First-principles data

r2SCAN meta-GGA run on leiteite zinc metaarsenite finished: theoretical bandgap = 3.98 eV
r2SCAN meta-GGA run on L21 Co2FeSi finished: maximum magnetic moment on an individual atom = 3.10 Bohr magnetons, μ_0M_s = 1.59 T, magnitude of the spin polarisation of the Fermi-level density of states = 70 % [lab value: ordered moment = 2.6 μB (L2_1 full Heusler, for Fe, 300 K, XMCD at L2), saturation magnetisation = 1.546 T (bulk)]